How well do first-principles methods describe cubic InAs (F-43m)?

Shear modulus
- calculated, MACE-MPA-0 (machine-learned potential): 20.47 GPa
- calculated, hybrid DFT (HSE06): 29.9 GPa
- calculated, vdW-DF3-opt2: 25.1 GPa
- calculated, DFT (PBE): 25.23 GPa
- calculated, vdW-DF2: 20.9 GPa
- calculated, PET-OMAD-S (machine-learned potential): 26.31 GPa
- calculated, DFT (r2SCAN): 29 GPa
- calculated, r²SCAN+D4: 29 GPa
- calculated, DFT-LDA: 28.11 GPa
- calculated, PBE0: 30.7 GPa
- calculated, revPBE: 24.7 GPa
- calculated, DFT (PBEsol): 26.52 GPa
- calculated, BEEF-vdW: 24.3 GPa
- calculated, revTPSS: 24.88 GPa
- expt.: 28 GPa
- expt.: 30.5 GPa (isotropic average)

Entropy at 300 K
- calculated, PET-OMAD-S (machine-learned potential): 78.44 J/(K mol InAs)
- calculated, DFT (PBE): 79.92 J/(K mol InAs)
- calculated, DFT (PBEsol): 78.3 J/(K mol InAs)
- expt.: 75.7 J/(mol K) (standard entropy, single crystal, 298 K)
- expt.: 75.5 J/(mol K) (standard entropy, 298.15 K, adiabatic calorimetry)
- expt.: 17.85 cal/(mol K) (standard entropy, 298 K)

Electronic dielectric constant
- calculated, HSE06+D3: 11.3
- calculated, HSEsol: 12.09
- calculated, hybrid DFT (HSE06): 11.9
- calculated, HSE06, on the structure from r²SCAN+rVV10: 11.94
- calculated, DFT (r2SCAN): 13.79
- expt.: 12.3 (300 K)
- expt.: 11.74
- expt.: 12.25 (cubic)

Young's modulus
- calculated, DFT-LDA: 72.85 GPa
- calculated, DFT (PBE): 64.49 GPa
- calculated, DFT (PBEsol): 68.68 GPa
- calculated, LAK: 73.4 GPa
- calculated, AM05: 70 GPa
- calculated, MACE-MPA-0 (machine-learned potential): 54.36 GPa
- calculated, vdW-DF2: 52.7 GPa
- calculated, PET-MAD-S 1.6 (machine-learned potential): 61.63 GPa
- calculated, hybrid DFT (HSE06): 76.4 GPa
- calculated, DFT (r2SCAN): 74 GPa
- calculated, PET-OMat-S (machine-learned potential): 66.55 GPa
- calculated, PET-OMAD-S (machine-learned potential): 67.93 GPa
- calculated, PBE0: 78.6 GPa
- calculated, optB88-vdW: 63.5 GPa
- expt.: 74 GPa
- expt.: 76 GPa (polycrystal)

Heat capacity at 300 K
- calculated, PET-OMAD-S (machine-learned potential): 47.78 J/(K mol InAs)
- calculated, r²SCAN+rVV10: 47.6 J/(K mol InAs)
- calculated, DFT (PBE): 47.96 J/(K mol InAs)
- calculated, DFT (PBEsol): 47.7 J/(K mol InAs)
- expt.: 47.78 J/(mol K) (heat capacity, cubic)
- expt.: 47.8 J/(mol K) (heat capacity, single crystal, 298 K)
- expt.: 47.4 J/(mol K) (heat capacity, 300 K)

LO phonon
- calculated, HSEsol: 242 cm⁻¹
- calculated, HSE06+D3: 248 cm⁻¹
- calculated, hybrid DFT (HSE06): 236 cm⁻¹
- expt.: 240 cm⁻¹ (Raman)